First-principles data

tetragonal Tl2TeCl2Br4 (I4/m) by HSE06 => ΔH_f -0.75 eV/atom
tetragonal CaNi2GeP (I4mm) by r²SCAN => Im ε_inter at ħω = 3 eV 13, Im ε_inter at ħω = 5 eV 6.2
trigonal ScHfTaO6 (P-31c), (0001) biaxial strain, ε_∥ = -2.25%, ε_⊥ = 0 by ωB97X => calculated E_g^dir 10.76 eV
film of lanthanum dihydride on zinc oxide (000-1) by r²SCAN => specific interface energy γ_i -5.60 J/m²
triclinic Rb2CeCuF8 (P-1) by r2SCAN shifted to the HSE06 gap => direct absorption edge (α = 1 μm⁻¹) 3.27 eV, calculated absorption onset energy minus bandgap 0.13 eV, direct absorption edge (α = 10 μm⁻¹) 3.34 eV, α_dir(589 nm) 0.00 per μm, limiting efficiency of a 0.5-micrometre-thick solar cell based on the direct absorption spectrum 2.3 %
Th3Al2 (P4/mbm) by r²SCAN => average atomic basin volume of thorium from Bader analysis 29.7 Å^3, average atomic basin volume of aluminum from Bader analysis 24.2 Å^3
Ca2MgPd4Ga3 (P-4m2) by r²SCAN => width of the hyperbolic region 0.00 eV, interband ε_2 averaged over 800–2500 nm 46
K6PaO6 (R-3) by HSE06 => calculated E_gap 0.76 eV
tetragonal Y2Zn (I4/mmm) by r²SCAN => C_abs/V of a small sphere in water (400–700 nm) 20 μm²/μm³, C_abs/V of a small sphere in water (700–1350 nm) 6.3 μm²/μm³
tetragonal Y5BeS4 (I4/m) by r²SCAN => mass density 4.50 g/cm³, formation energy ΔE_cp relative to the most competing phases 7 meV atom⁻¹, energy of cohesion 5.47 eV/atom, Fermi-level density of states 0.30 per eV per atom
Dy2O3 (Ia-3), interstitial Fe by r2SCAN with HSE06 band edges (remark: further charges may be stable) => zero-phonon transition energy for hole capture by the q = +1 defect 2.81 eV, Franck–Condon shift for hole capture at charge +1 0.95 eV, average phonon energy for hole capture in charge state +1 48 meV, lower bound on the Huang–Rhys factor S for hole capture in charge state +1 19.7, classical barrier height E_b for nonradiative h⁺ capture at q = +1 0.90 eV, photoluminescence peak energy for radiative recombination of a valence-band hole with the defect in charge state +1 1.86 eV
Sc2Se3 (C2/m) by r²SCAN => electron effective mass m* 0.47 m0
tetragonal LiPrTiO4 (P4/nmm) by r2SCAN shifted to the HSE06 gap => ordinary index n_o at 589 nm (E ⊥ c) 2.09, refractive index along the c axis at 589 nm 2.12
tetragonal TiPtGa2 (P4/mmm) by r²SCAN => λ at the reflectance dip 390 nm, reflectivity at the bottom of the spectral dip 42 %
La2PtAg (P4/mmm), on the lattice of Y2PtAg by PBEsol+SOC => N(E) within ~0.2 eV of E_F 0.928 states/eV per atom, Fermi velocity averaged over the Fermi surface 4.140 10⁵ m/s
tetragonal YPd2In7 (I4/mmm) by r²SCAN => cell volume per atom 22.8 Å3/atom
Tl3Bi3NpS8 (R-3m) by r2SCAN+rVV10 => magnetic moment 0.00 μB per atom
iridium triphosphide (100) grown on BST50(110) [perovskite (100)] by r2SCAN+rVV10 => interfacial work of separation 1.10 J/m², shortest film–substrate distance 1.64 Å, interface dipole potential 4.12 eV
monoclinic CaNb2F12 (C2), electrons in the conduction band by HSE06 with spin–orbit coupling (remark: The electrons are so heavy that they may hop rather than move in bands, which the calculation assumes) => (S²σ/τ)_max at T = 300 K 3.3 ×10¹⁰ W/(m K² s), (S²σ/τ)_max at T = 600 K 3.0 ×10¹⁰ W/(m K² s), (S²σ/τ)_max at T = 900 K 2.6 ×10¹⁰ W/(m K² s)
orthorhombic SrCa3Pt (Cmmm), (110) surface plane by r²SCAN => surface energy 0.48 J/m²
hexagonal Hf4C2BiTe (P-6m2) by r²SCAN => cell volume per atom 17.8 Å3/atom
orthorhombic tellurium trioxide (Pnna) by r²SCAN => mean longitudinal optical phonon energy 72 meV
wurtzite gallium nitride, iron–gallium defect pair (Fe_Ga–Ga_i) by r²SCAN (remark: Fe_Ga–Ga_i(+3) has rearranged away from the named sites) => complex binding energy ((Fe_Ga–Ga_i)[3+] from Fe_Ga[0] + Ga_i[3+], > 0 is attractive) 1.56 eV
Ti2Ni5Pt (Pbam) by r²SCAN => main component V_zz of the EFG tensor at Ti 0.48 ×10²¹ V/m², Ti-site field-gradient asymmetry parameter 0.00, Ti quadrupolar coupling magnitude 2.86 MHz, maximum titanium nuclear quadrupole resonance (NQR) frequency 0.613 MHz
rhombohedral CaSnSe2 (R-3m) by r2SCAN+rVV10 => electron mass m* in the basal (ab) plane 0.20 m0, electron mass parallel to the c-axis 0.65 m0
tetragonal MgGeSb2 (I-42d), temperature: 600 K by r2SCAN+rVV10 => cubic force at classical thermal amplitudes (% of harmonic) 27, percentage of the inverse lifetime of heat-carrying phonons due to four-phonon collisions 28, percent of lattice heat conduction due to interband phonon tunneling 3
non-crystalline Al2O3, aluminum-site osmium (Os_Al) by HSE06 (remark: this method missed its lab check; a learned potential made the glass; often inside a band) => spread (1σ) across sites of the vertical defect level above E_v for charge +2 to +3 0.43 eV, spread (1σ) across sites of the vertical defect level above E_v for charge 0 to -1 0.36 eV
trigonal silver aluminum sulfide (P3m1), (10-10) biaxial strain, ε_∥ = +1%, ε_⊥ = 0 by LDA => calculated E_g^dir 1.552 eV; vs measured: unstrained AgAlS2 (I-42d): band gap 3.13 eV (single crystal, room-temperature gap)
amorphous Si72Sr28 oxide by r²SCAN (remark: a learned potential made the glass) => E_form -3.035 eV/atom
tetragonal ordered CdSe0.2Te0.8 (I-4m2), tellurium-site arsenic (As_Te) (site 2 of 2), 1/12 substitution by r²SCAN => energy of substitution 1.71 eV
YNiO3 (Pnma), j: 0.5, double counting: following, bands: r2scan, kelvin: 600 by r2SCAN+DMFT at 600 K with J = 0.5 eV => magnetic-ion contribution to the states at the poorer edge of the DMFT gap (0 if there is no gap or a wide band sets it) 0.00 %
triclinic C8H3Br2NO2 (P-1) by r2SCAN+rVV10 => number of 2p electrons per carbon atom in filled states 2.5, centre of gravity of the occupied C 2p states with respect to the top of the valence band -5.16 eV, number of 1s electrons per hydrogen atom in filled states 0.6, centre of gravity of the occupied H 1s states with respect to the top of the valence band -6.46 eV, number of 2p electrons per oxygen atom in filled states 4.6, centre of gravity of the occupied O 2p states with respect to the top of the valence band -3.41 eV